Computed values

[r²SCAN] Cs2PbGe [I-42d]: bulk elastic modulus = 12 GPa
[r2SCAN+rVV10] rhombohedral La₂AsSe [R-3m]: La-site V_zz = 0.42 ×10²¹ V/m², asymmetry parameter η of the La EFG tensor = 0.00, absolute value of the nuclear quadrupole coupling constant of lanthanum = 2.09 MHz, highest nuclear quadrupole resonance frequency of lanthanum = 0.447 MHz, As-site V_zz = 1.09 ×10²¹ V/m², asymmetry parameter η of the As EFG tensor = 0.00
[PBE0] cubic Y2O3 [Ia-3], Ge on Y's site: metastable (0/1+) thermodynamic transition level above the valence band edge = 4.63 eV, metastable (1-/0) thermodynamic transition level above the valence band edge = 3.44 eV
[r2SCAN+U] tetragonal FeMoO₄Cl [P4/nmm]: calculated band gap volume deformation potential = 0.92 eV, calculated slope of the minimum direct gap vs. ln(V/V_0) = 0.89 eV, logarithmic volume derivative of the magnetic moment = 0.16
[r²SCAN] cubic TaNi₃Se₄ [P-43m]: unscreened Drude plasma frequency ħω_p = 1.29 eV, lowest-energy plasmon = 19.21 eV, fraction of incident sunlight absorbed by an opaque specimen = 69 %, luminous transmittance of a 10 nm thick film = 68 %, mean interband ε″ (800–2500 nm) = 12
[r2SCAN+D3(BJ)] orthorhombic C₃S₂ [Cmce]: V/N = 21 Å3/atom
[r²SCAN] orthorhombic TiSn₇O₁₆ [Immm]: ρ = 6.61 g/cm^3, E_hull (compound itself excluded from the hull) = 15 meV atom⁻¹, E_coh = 5.08 eV/atom
[r2SCAN+rVV10 shifted to the HSE06 gap] tetragonal PrTbO₂Br₂ [P4mm] (remark: 4f levels left out): E_onset (direct absorption, α = 1/μm) = 5.73 eV, calculated blueshift of the absorption onset from the bandgap = 0.28 eV, E_onset (direct absorption, α = 10/μm) = 6.25 eV, direct-transition absorption coefficient α(589 nm) = 0.00 per μm, theoretical maximum power conversion efficiency of a 0.5 μm thick solar cell from direct absorption = 0.0 %
[HSE] rhombohedral Y₃Sc₃Al₂N₈ [R3m], under uniaxial strain of +1.5% in the [1-100] direction: lattice parameter c = 62.51 angstrom, ρ = 4.994 g/cm^3, mean NN distance = 2.241 angstrom, min. N–1NN distance = 2.148 angstrom, longest N–neighbour distance in the first coordination sphere = 2.377 angstrom, average transverse strain = -0.375 %
[r²SCAN] orthorhombic LaCuO₃ [Ama2]: c_V(298 K) = 0.394 J/g·K
[r²SCAN] rhombohedral PbMgS₂ [R-3m], (10-14) facet: surface ionization potential = 4.5 eV
[HSE] Ba2ScSbO6 [Fm-3m], Sc vacancy (remark: further charges may be stable): (2+/3+) thermodynamic transition level above the valence band edge = 0.35 eV, (2+/3+) thermodynamic transition level below the conduction band edge = 4.99 eV, (1+/2+) thermodynamic transition level above the valence band edge = 1.03 eV, (1+/2+) thermodynamic transition level below the conduction band edge = 4.31 eV, (0/1+) thermodynamic transition level above the valence band edge = 1.08 eV, (0/1+) thermodynamic transition level below the conduction band edge = 4.26 eV
[r2SCAN, harmonic] trigonal Ti₃CrAl₂ [P-3m1]: min ω_opt(Γ) (r2SCAN, < 0 if imaginary) = 124 cm^-1, ω_max(Γ) (r2SCAN, no LO-TO splitting) = 376 cm^-1, lowest r2SCAN phonon frequency at zone-boundary points q = G/2 (negative if imaginary) = 100 cm^-1, largest-magnitude imaginary frequency in the r2SCAN phonon spectrum (shown as negative, 0 if none) = 0 cm^-1, max. phonon freq. (r2SCAN) = 380 cm^-1, mean vibrational frequency from the r²SCAN functional = 244 cm^-1
[r2SCAN+D4] trigonal SrMg₂H₆ [P-31m], Au_Mg, 1 in every 6 substituted: net spin magnetic moment per cell = 1 Bohr magnetons, highest spin magnetic moment among all atomic sites = 0.246 Bohr magnetons
[r2SCAN+rVV10] C6H8CdI2N4 [C2/c], (201) surface, ending in H over H (out of NH), C, C, half a plane of I, C, N (out of NH), H and N: E − E_VBM of occupied surface states = 0.19 eV, isotropic part of the surface stress tensor (positive for tension) = 0.0 N/m
[r²SCAN] trigonal ZnSb₂O₆ [P-31m]: calculated VBM–CBM gap = 2.2 eV; vs experiment: ZnSb2O6 (P42/mnm): optical gap = 3.38 eV (the weak onset of a forbidden direct transition, at an unstated temperature, from a Tauc plot, on a single crystal)